First-principles data

* CuAl2-type dimanganese boride: hybrid DFT (HSE06) m_spin(Mn) 3.53 Bohr magnetons, m_spin(B) 0.41 Bohr magnetons
* D8₈ Mn5Si3: hybrid DFT (HSE06) m_spin(Mn) 3.72 Bohr magnetons [expt.: ordered moment 2.3 μB (for Mn, the largest of the sites' moments)]